## VCr3B2 (Fmm2, No. 42), uniaxially strained by +1.6% along [001], zero transverse strain
PET-OMat-S (machine-learned potential) results
remark: without LO-TO splitting
highest phonon wavenumber at q = 0 (without LO–TO splitting): 633 cm-1

## Cd3Zn4S7 (R3m, No. 160)
DFT-r2SCAN results
me*: 0.18 m_0

## KAlCr2O8 (P-3m1, No. 164)
DFT-r2SCAN results
theoretical bandgap: 2.58 eV

## NaCuCdSe2 (P2/c, No. 13)
r²SCAN shifted to the HSE06 gap results
n (E ∥ b, λ = 589 nm): 2.50
refractive index at 589 nm in a direction 35° from the a axis: 2.61
n(589 nm) at 47° from c: 2.66

## non-crystalline Al–Sc–O–N (35.3 at.% Al, 6.2 at.% Sc, 50.9 at.% O and 7.6 at.% N)
r²SCAN+rVV10 results
remark: a learned potential made the glass
harmonic specific heat at 500 K: 0.972 J/(g K)
harmonic specific heat at 600 K: 1.02 J/(g K)

## spinel Fe2GeO4
rVV10 results
spin moment of iron: 3.40 μB
measured: ordered moment = 3 μB (for Fe, give or take 0.1, in a non-coplanar order with six propagation vectors, by neutron diffraction, on a single crystal)

## Sc7C2Cl10 (C2/m, No. 12)
DFT-r2SCAN results
avg. Bader vol. (Sc): 10.3 Å^3
avg. Bader vol. (C): 18.4 Å^3
avg. Bader vol. (Cl): 27.8 Å^3

## Ti2TaNbAl12 (P4/mmm, No. 123), Hg on the Al site (next to 8 Al and 4 Nb), doped with 8.33% mercury
DFT-r2SCAN results
a-axis length: 3.881 Å
unit-cell parameter c: 17.24 Å
mean dopant–neighbour distance over the 12 closest atoms: 2.879 Å
atomic volume change ΔΩ/Ω0: 3.480 %

## tetragonal Cu2HgSiTe4(103) covered by tetragonal HfSiS(001)
r²SCAN+rVV10 results
remark: this method failed a lab check: work of separation
ideal work of separation: 0.30 J m⁻²

## ThCr2Si2-type PuCo2Si2(001), Pu termination above Si and, on the other side, Si termination above 2 Co
DFT-r2SCAN results
average surface formation energy: 1.82 J m⁻²
isotropic part of the mean tensile surface stress: -0.4 N/m

## NaCoMnSe3 (P21/m, No. 11)
DFT-r2SCAN results
E_hull: 55 meV atom⁻¹
energy of cohesion: 3.52 eV atom⁻¹
volumetric mass density: 4.58 g cm⁻³

## BaSr2H6 (Immm, No. 71)
DFT-r2SCAN results
me*: 0.54 m_0